| compound | symmetry | system | lab value | functional | remark | result |
|---|---|---|---|---|---|---|
| AuRu2O3F6 | Cm | - | - | r²SCAN | - | electron effective mass me* along the b direction 0.85 mₑ; effective electron mass at 17° to the ab-plane normal 0.88 mₑ; effective electron mass at 17° to the a direction 9.5 mₑ |
| MgYSn2 | I4/mmm | - | - | GGA-PBEsol | - | lowest Γ-point phonon frequency excluding acoustic modes (imaginary reported as negative) 103.3 1/cm; ρph(300 K) in the ab plane 18.70 μΩ cm; 300 K lattice-scattering resistivity along c 18.14 μΩ cm; λ 0.415; electron mean free path at 300 K 8.202 nm |
| CaZrSb2 | R-3m | Mössbauer hyperfine parameters of 121Sb | - | r2SCAN+rVV10 | - | Sb isomer shift relative to InSb 1.17 mm/s; electric quadrupole interaction parameter eQV_zz for antimony 1.50 mm/s; EFG Vzz (Sb) -3.42 ×10²¹ V/m²; quadrupole asymmetry parameter for antimony 0.00 |
| EuBi2S4 | Pnma | - | - | r²SCAN | - | μ_Eu 6.81 Bohr magnetons |
| Ti2Cr | Cmcm | [010] axis strained uniaxially by +2.4% | - | HSE | - | mean density of states in a window of roughly ±0.2 eV centred on EF 0.879 states/eV per atom; elastic strain energy 4.809 meV atom⁻¹; σ_uniaxial (tensile > 0) 4.396 GPa |
| CuCrF5 | C2/m | - | - | r2SCAN+U shifted to the HSE06 gap | - | direct absorption edge (α = 1 μm⁻¹) 4.48 eV; theoretical optical absorption onset relative to Eg 0.22 eV; direct absorption edge (α = 10 μm⁻¹) 4.60 eV; α_dir(589 nm) 0.00 per μm; limiting efficiency of a 0.5-micrometre-thick solar cell based on the direct absorption spectrum 0.0 % |
| MnAgCuAl | F-43m | (001)-plane biaxial strain: +2% | - | HSE | - | theoretical bandgap energy 0.00 eV |
| YWO4(010) | Cmmm | t_film = 3.4 Å | - | GGA-PBEsol | - | surface energy per unit area 1.01 J m⁻² |
| hexagonal La2O3 | P-3m1 | germanium-germanium pair (GeLa–GeLa) | - | HSE | - | M_tot (q = +2) 0 Bohr magnetons; M_tot (q = 0) 0 Bohr magnetons; M_tot (q = -2) 0 Bohr magnetons |
| NaV3N4 | P-3m1 | - | - | r²SCAN | - | magnetization M 0.00 Bohr magnetons per atom |
| CuZnPu2O8 | Cmmm | - | - | r²SCAN | - | hole effective mass along [001] 0.97 mₑ; hole effective mass along the b axis 11 mₑ; a-axis hole effective mass 15 mₑ |
| MgGa2S4 | R-3m | - | - | r2SCAN+rVV10 shifted to the HSE06 gap | - | theoretical optical absorption onset relative to Eg 0.93 eV; direct absorption edge (α = 10 μm⁻¹) 4.43 eV; α_dir(589 nm) 0.00 per μm; limiting efficiency of a 0.5-micrometre-thick solar cell based on the direct absorption spectrum 7.3 % |
| C15H14N2 | Fdd2 | - | - | r2SCAN+rVV10 | - | theoretical bandgap energy 2.24 eV |
| Mn2Ni9Sb | P4/mmm | tin atom occupying an antimony lattice site (SnSb), 1/4 substitution | - | BEEF-vdW | - | mean density of states in a window of roughly ±0.4 eV centred on EF 0.913 states/eV per atom; spin polarization near the Fermi level -0.11 %; total spin moment ms of the cell 39.86 Bohr magnetons; largest local magnetic moment (spin contribution) 3.267 Bohr magnetons |
| SrCaAuZn | Amm2 | - | - | r²SCAN | metallic, and in good metals electrons carry most of the heat | electronic thermal conductivity LσT at 300 K (Wiedemann–Franz) 31 W m-1 K-1; B/G 2.43; vl 3.12 km/s; shear-wave speed cs 1.60 km/s; mean sound velocity vm 1.80 km/s; Debye temp. 176 K; glass limit of κ_lat 0.38 W m-1 K-1 |
| YScAuZn | F-43m | - | - | r²SCAN | - | reflectance dip wavelength 440 nm; dip reflectivity R_dip 33 % |
| Ca5ZnGa4 | P4/mmm | - | - | r²SCAN | - | elastic constant C11 58.9 GPa; elastic constant C12 31.7 GPa; elastic constant C13 32.3 GPa; elastic constant C33 58.7 GPa; elastic constant C44 43.7 GPa; elastic constant C66 43.4 GPa |
| Cs3RhF6 | R-3 | neutral interstitial rhodium (Rh_i), 30-atom supercell, elemental reference states | - | SevenNet-l3i5 (machine-learned potential) | - | formation enthalpy 3.65 eV |
| SrAg2AlSi | Imm2 | - | - | r²SCAN | - | unscreened plasma energy of the conduction electrons 4.71 eV; lowest principal unscreened plasma frequency 3.90 eV; energy of the lowest plasmon mode 11.75 eV; solar absorptance of an opaque sample 48 %; daylight transmittance of a 10 nm film 27 %; spectral width of the hyperbolic regime 0.08 eV |
| reidite (ZrSiO4) | I41/a | (101) surface, ending in O over Si, O, O and ZrO, from the bulk band edges | - | HSE | - | surface EA 3.21 eV |
| Hf3TiS3Se5 | Pm | 2D form, layer number N = 1 | - | rVV10 | doubtful: the gap is so narrow that the bands may be inverted | average electron effective mass 0.34 mₑ |
| CoRh2Te6 | C2/m | - | - | r2SCAN+rVV10 | - | volume-specific absorption cross-section σ_abs/V of a small sphere in H₂O (400–700 nm) 16 μm²/μm³; volume-specific absorption cross-section σ_abs/V of a small sphere in H₂O (700–1350 nm) 6.2 μm²/μm³ |
| Ti3AlC | Pm-3m | +1.2% biaxial strain in the (001) plane | - | r²SCAN | - | theoretical bandgap energy 0.00 eV |
| D022 TiAl3 | I4/mmm | - | formation enthalpy -147.7 kJ/mol (298 K, direct reaction calorimetry) | revTPSS | - | ΔEf -0.40 eV/atom |